DFT results

## C24H32N8O6S2 (P-1)
r2SCAN results
band gap Eg neglecting spin-orbit coupling (r2SCAN): 3.62 eV

## Na2TiTe3O12 (C2/m)
r2SCAN results
band gap Eg neglecting spin-orbit coupling (r2SCAN): 2.23 eV

## Sn6TaOF15 (Cc)
r2SCAN results
band gap Eg neglecting spin-orbit coupling (r2SCAN): 3.94 eV

## CuGaHfSe3 (Cmcm)
r2SCAN results
band gap Eg neglecting spin-orbit coupling (r2SCAN): 0.80 eV

## ZnGa3ON3 (P1)
r2SCAN results
band gap Eg neglecting spin-orbit coupling (r2SCAN): 1.68 eV

## Cu2SiS3 (Fdd2)
r2SCAN results
band gap Eg neglecting spin-orbit coupling (r2SCAN): 1.32 eV
measured: Cu2SiS3 (Cc): band gap 2.56 eV (powder)

## Na3Zn2AuO6 (C2/m)
r2SCAN results
band gap Eg neglecting spin-orbit coupling (r2SCAN): 1.96 eV

## Cs3AuSi4 (Pmmn)
r2SCAN results
band gap Eg neglecting spin-orbit coupling (r2SCAN): 1.02 eV

## BaHf2O5 (C2/m)
r2SCAN results
band gap Eg neglecting spin-orbit coupling (r2SCAN): 4.10 eV

## Li2ScGaBr6 (R3)
r2SCAN results
band gap Eg neglecting spin-orbit coupling (r2SCAN): 2.46 eV

## C7H15N3O5 (P2_1)
r2SCAN results
band gap Eg neglecting spin-orbit coupling (r2SCAN): 5.43 eV

## PtGeS (Pca2_1)
r2SCAN results
band gap Eg neglecting spin-orbit coupling (r2SCAN): 1.04 eV

## PbBr3 (C2/m)
r2SCAN results
band gap Eg neglecting spin-orbit coupling (r2SCAN): 2.00 eV

## CuAsO2 (C2)
r2SCAN results
band gap Eg neglecting spin-orbit coupling (r2SCAN): 2.21 eV

## YAg5Cl8 (I-4)
r2SCAN results
band gap Eg neglecting spin-orbit coupling (r2SCAN): 2.39 eV

## C24H30Cd2N2O10 (P-1)
r2SCAN results
band gap Eg neglecting spin-orbit coupling (r2SCAN): 4.32 eV

## Rb2CdP2S6 (P2_1/c)
r2SCAN results
band gap Eg neglecting spin-orbit coupling (r2SCAN): 3.22 eV

## lutetium oxybromide (R-3m)
r2SCAN results
band gap Eg neglecting spin-orbit coupling (r2SCAN): 4.20 eV